Computed values

With PBEsol, we obtain for CuRu2Ti3 [#123] an elastic modulus C33 of 255.5 GPa, an elastic modulus C44 of 84.84 GPa, a ħω_p (directional average) of 3.908 eV, a basal-plane Drude plasma energy ħω_p of 4.190 eV, a c-axis Drude plasma frequency of 3.273 eV and a direction-averaged ρλ of 12.11 10⁻¹⁶ Ω m².
With PBEsol, we obtain for Ag2BaS4Si [#121] an elastic modulus C33 of 55.52 GPa, an elastic modulus C44 of 19.53 GPa, a highest Gamma-point phonon wavenumber of the calculated cell of 506.6 cm⁻¹ and a Poisson's ratio (Hill) of 0.371.
Calculations on BaPbSe2 [#123] with PBEsol yield an elastic modulus C33 of 113.0 GPa, an elastic modulus C44 of 12.09 GPa, a Poisson's ratio (Hill) of 0.285, an aggregate compressional wave velocity VP of 3.419 km/s, a transverse wave speed cT in a polycrystalline solid of 1.874 km/s and a Debye temperature from elastic constants of 196.3 K.
Calculations on LiH [Fm-3m] with revPBE yield an elastic modulus C33 of 74.4 GPa, an elastic modulus C44 of 46.6 GPa and an elastic modulus C66 of 46.6 GPa. As measured, LiH (Fm-3m) has a C44 of 45.9 GPa (single crystal, 298 K, 7Li isotope, adiabatic).
With PBE, we obtain for scheelite CaO4W an elastic modulus C33 of 113 GPa, an elastic modulus C44 of 27.7 GPa and an elastic modulus C66 of 34.2 GPa. In the lab, it shows a C33 of 128 GPa (single crystal, 293 K), a C44 of 33.61 GPa (300 K, ultrasound velocities) and a C66 of 44.9 GPa (single crystal, 293 K).
Calculations on Br6GeRbSc [#149] with PBEsol yield an elastic modulus C33 of 11.78 GPa, an elastic modulus C44 of 5.51 GPa, a Poisson's ratio (Hill) of 0.335, an aggregate compressional wave velocity VP of 2.372 km/s, a transverse wave speed cT in a polycrystalline solid of 1.182 km/s and a Debye temperature from elastic constants of 120.0 K.
With PBEsol, we obtain for Ta4AlGa [I422] an elastic modulus C33 of 355.2 GPa, an elastic modulus C44 of 149.9 GPa, a ħω_p (directional average) of 3.894 eV, a basal-plane Drude plasma energy ħω_p of 3.400 eV, a c-axis Drude plasma frequency of 4.729 eV and a direction-averaged ρλ of 13.71 10⁻¹⁶ Ω m².
With PBEsol, we obtain for Sc2In2AlN5 [R3m] an elastic modulus C33 of 402.6 GPa, an elastic modulus C44 of 99.90 GPa, a Poisson's ratio (Hill) of 0.260, an aggregate compressional wave velocity VP of 7.640 km/s, a transverse wave speed cT in a polycrystalline solid of 4.351 km/s and a Debye temperature from elastic constants of 644.3 K.
With r²SCAN0, we obtain for β-GaS an elastic modulus C33 of 16.0 GPa, an elastic modulus C44 of 4.7 GPa and an elastic modulus C66 of 46.5 GPa. Experimentally, it has a C33 of 38 GPa (Brillouin scattering by Polian et al.), a C44 of 8 GPa and a C66 of 44.3 GPa (Brillouin scattering by Polian et al.).
Calculations on ZB InP with HSEsol yield an elastic modulus C33 of 106 GPa, an elastic modulus C44 of 48.7 GPa and an elastic modulus C66 of 48.7 GPa. In experiments on InP (F-43m), the C44 is 46 GPa.
With r2SCAN, we obtain for B2 AlRu an elastic modulus C33 of 347 GPa, an elastic modulus C44 of 134 GPa and an elastic modulus C66 of 134 GPa.
With PBEsol, we obtain for Co2HfSi2 [I4/mmm] (at 2 GPa) an elastic modulus C33 of 369.9 GPa, an elastic modulus C44 of 124.5 GPa, a Poisson's ratio (Hill) of 0.269, an aggregate compressional wave velocity VP of 6.394 km/s, a transverse wave speed cT in a polycrystalline solid of 3.595 km/s and a Debye temperature from elastic constants of 508.6 K.